{"formula": "tetragonal Re₂OsAl₂", "sg": "I4/mmm", "case": "(105) facet", "xc": "r2SCAN", "surface energy γ [J/m²]": 2.69}
{"formula": "orthorhombic Ba₂HfOS₃", "sg": "Immm", "xc": "r2SCAN", "ΔH_f [eV/atom]": -2.62}
{"formula": "monoclinic MoO₃", "sg": "Pc", "xc": "r2SCAN with spin–orbit coupling", "VB spin splitting [meV]": 0.00, "conduction-band spin splitting [meV]": 92}
{"formula": "monoclinic Y₂Cu₂In₃", "sg": "C2/m", "xc": "r2SCAN", "mean atoms-in-molecules (AIM) charge on Y [e]": 1.58, "mean atoms-in-molecules (AIM) charge on Cu [e]": -0.90, "mean atoms-in-molecules (AIM) charge on In [e]": -0.46}
{"formula": "orthorhombic MnCoP", "sg": "Pnma", "case": "double counting: fixed, bands: r2scan, kelvin: 600", "xc": "r2SCAN+DMFT at 600 K with a fixed double counting, paramagnetic", "DMFT-calculated electronic gap of the paramagnet [eV]": 0.0, "DMFT persistent local moment [μB]": 2.43, "instantaneous local moment (DFT+DMFT) [μB]": 2.91}
{"formula": "Sr2WN3", "sg": "P-1", "case": "at 600 K", "xc": "r2SCAN", "cutoff frequency for 50% of the phonon heat transport [1/cm]": 52, "cutoff frequency for 90% of the phonon heat transport [1/cm]": 164}
{"formula": "rhombohedral CdBi₂PbO₆", "sg": "R3", "xc": "WC", "hole effective mass (harmonic mean over directions) [m0]": 2.821}
{"formula": "C2H2N8O3Pb", "sg": "C2/c", "case": "holes", "xc": "HSE06 with spin–orbit coupling", "S at carrier concentration 1e+18 cm⁻³ and T = 300 K [uV/K]": 729, "S at carrier concentration 1e+19 cm⁻³ and T = 300 K [uV/K]": 531, "S at carrier concentration 1e+20 cm⁻³ and T = 300 K [uV/K]": 332, "S at carrier concentration 1e+21 cm⁻³ and T = 300 K [uV/K]": 130}
{"formula": "monoclinic Zr₂Au₆Al", "sg": "C2/m", "xc": "r2SCAN", "interband ε_2 at 3 eV": 16, "interband ε_2 at 5 eV": 12}
{"formula": "Ra2CaSeO6", "sg": "Fm-3m", "xc": "r2SCAN shifted to the HSE06 gap", "optical absorption edge at 10 μm⁻¹ (direct transitions only) [eV]": 5.08, "589 nm absorption coefficient due to k-conserving transitions [per μm]": 0.00, "ideal solar cell efficiency for a 0.5 μm thick absorber with direct absorption only [%]": 0.0}
{"formula": "Cs2SnCl5I", "sg": "I4mm", "case": "on the lattice of Cs2GeCl5I", "xc": "PBEsol", "static dielectric constant ε_0": 7.7}
{"formula": "AlCl3", "sg": "C2/m", "xc": "r2SCAN+rVV10", "K/G": 1.68, "longitudinal acoustic velocity [km/s]": 4.15, "transverse sound velocity [km/s]": 2.39, "average acoustic velocity [km/s]": 2.66, "Θ_D [K]": 282, "minimum lattice thermal conductivity [W/m·K]": 0.63}
{"formula": "monoclinic Ba₅Ru₂O₉(O₂)", "sg": "C2/c", "xc": "r2SCAN", "volumetric mass density [g/cm^3]": 6.34, "energy relative to the most stable decomposition products [meV atom⁻¹]": -27, "E_coh [eV/atom]": 5.27}
{"formula": "hexagonal Ti₆MnSn₂", "sg": "P-62m", "xc": "r2SCAN", "principal component of the electric field gradient at the manganese site [×10²¹ V/m²]": 7.82, "Mn quadrupolar asymmetry parameter η_Q": 0.03, "Mn NQCC (absolute value) [MHz]": 62.4, "highest Mn NQR frequency [MHz]": 18.7, "principal component of the electric field gradient at the tin site [×10²¹ V/m²]": 19.1, "Sn quadrupolar asymmetry parameter η_Q": 0.02}
{"formula": "NaSrLaF6", "sg": "P3", "xc": "r2SCAN", "E_hull [meV atom⁻¹]": 0.0, "E_coh [eV/atom]": 5.43, "volumetric mass density [g/cm^3]": 4.75}
{"formula": "ScNbO4", "sg": "Cmcm", "xc": "r2SCAN", "average volume per atom [Å3/atom]": 11.9}
{"formula": "tetragonal Sc₂AuAlC", "sg": "P4/mmm", "xc": "r2SCAN", "compression modulus [GPa]": 127}
{"formula": "monoclinic NaZnPO₄", "sg": "P2₁/c", "case": "antisite Na on the Zn sublattice (NaZn)", "xc": "r2SCAN with HSE06 band edges", "remark": "further charges may be stable", "zero-phonon transition energy for electron capture by the q = 0 defect [eV]": 3.94, "reorganization energy for electron capture by the q = 0 defect [eV]": 1.34, "average phonon energy for electron capture in charge state 0 [meV]": 81, "Huang–Rhys factor (lower bound) for electron capture in the 0 charge state": 16.6, "classical ΔE_b for nonradiative electron capture at charge 0 [eV]": 1.27, "free-to-bound emission peak (radiative electron capture, initial q = 0) [eV]": 2.60}
{"formula": "amorphous Zr2Al2O7", "case": "O vacancy, mean over sites", "xc": "r2SCAN", "remark": "the same calculation in HSE06 failed its lab check; a learned potential made the glass", "E(2+/+) - E_VBM [eV]": 3.15, "E(+/0) - E_VBM [eV]": 3.24, "E(0/-) - E_VBM [eV]": 4.02, "E(-/2-) - E_VBM [eV]": 3.94, "E(2+/0) - E_VBM [eV]": 3.19, "E(0/2-) - E_VBM [eV]": 3.98}
{"formula": "Y3PdZn2", "sg": "P4/mmm", "case": "-2.4% uniaxial strain along [001]", "xc": "PBEsol", "calculated bandgap [eV]": 0.00}
{"formula": "tetragonal Cd₂GeS₄", "sg": "I-42m", "xc": "HSE06", "calculated bandgap [eV]": 3.03}
{"formula": "alpha-VIr", "sg": "Cmmm", "case": "-1.5% uniaxial strain along [100]", "xc": "revTPSS", "calculated bandgap [eV]": 0.00}
{"formula": "trigonal CoSb₂O₆", "sg": "P-31m", "measured": "CoSb2O6 (P42/mnm): ordered moment = 3.3 μB (for Co, give or take 0.2, extrapolated to 0 K, by neutron diffraction)", "xc": "HSE06", "largest sphere-integrated Co moment magnitude [μB]": 2.70}
{"formula": "NaNi(CO3)(SO4)", "sg": "P21", "xc": "r2SCAN+U", "E_hull [meV atom⁻¹]": 89, "volumetric mass density [g/cm^3]": 2.70}
{"formula": "monoclinic ScSbO₄", "sg": "P2/c", "xc": "Boltzmann equation in r2SCAN", "relative coherence contribution to the lattice thermal conductivity at 300 K (BTE, r2SCAN) [%]": 2.00, "ratio of κ_L in the most conductive direction to that in the least conductive at 300 K (Boltzmann transport, r²SCAN)": 1.24, "worst-direction phonon thermal conductivity k_ph at 300 K (Boltzmann transport, r2SCAN) [W/m·K]": 14.57, "mean phonon Γ/ω at 300 K (r2SCAN BTE) [%]": 1.00, "κ_l,avg (300 K, phonon BTE, r2SCAN) [W/m·K]": 15.86}
{"formula": "orthorhombic Tl₂PbCu(NO₂)₆", "sg": "Fmmm", "xc": "r2SCAN", "bandgap pressure coefficient α_P [meV/GPa]": -39.3, "calculated slope of E_g versus the natural logarithm of volume [eV]": 1.41, "calculated hydrostatic deformation potential of the lowest direct gap (dE/d ln V) [eV]": 1.17, "slope of ln(magnetic moment) vs. ln(volume)": 0.02, "B [GPa]": 35.9}
{"formula": "Ba5IrBi2", "sg": "Pnma", "xc": "r2SCAN+rVV10", "Ba-5d N(E_F) per eV per Ba atom": 0.21, "Ir-5d N(E_F) per eV per Ir atom": 0.066, "Bi-6s N(E_F) per eV per Bi atom": 0.001, "Bi-6p N(E_F) per eV per Bi atom": 0.041}
{"formula": "orthorhombic Co₃PdPt₂", "sg": "Amm2", "case": "same cell size and shape as Co₃PdNi₂", "xc": "HSE06", "density of electronic states g(E) within roughly 0.2 eV on either side of the Fermi level [states/eV per atom]": 0.400, "spin polarization around the Fermi energy [%]": -53.19, "largest local spin magnetic moment μ_spin [μB]": 2.178}
{"formula": "tetragonal ScNb₂Ge₂", "sg": "P4/mbm", "xc": "r2SCAN", "reflectivity at 450 nm [%]": 49, "reflectivity at 550 nm [%]": 52, "reflectivity at 633 nm [%]": 51, "reflectivity at 650 nm [%]": 51}
{"formula": "xifengite (Fe₅Si₃)", "case": "(10-11) facet, top layer Fe, then FeSi", "xc": "r2SCAN", "sphere-integrated magnetic moment of the topmost iron atoms [μB]": 2.90}
{"formula": "trigonal Rb₃NaMn₂Br₉", "sg": "P-3m1", "xc": "r2SCAN+U+rVV10", "volume magnetization μ_0M [T]": 0.23, "P(E_F) [%]": 100}
{"formula": "Au5As", "sg": "Amm2", "xc": "r2SCAN", "ħω_p (intraband, unscreened) [eV]": 5.70, "unscreened plasma energy (minimum over polarisation directions) [eV]": 5.29, "energy of the lowest-lying plasmon [eV]": 10.83, "plasmonic figure of merit −ε′/ε″ at 633 nm": 0.86, "α_s (opaque sample) [%]": 30, "visible light transmittance of a 10 nm film [%]": 25}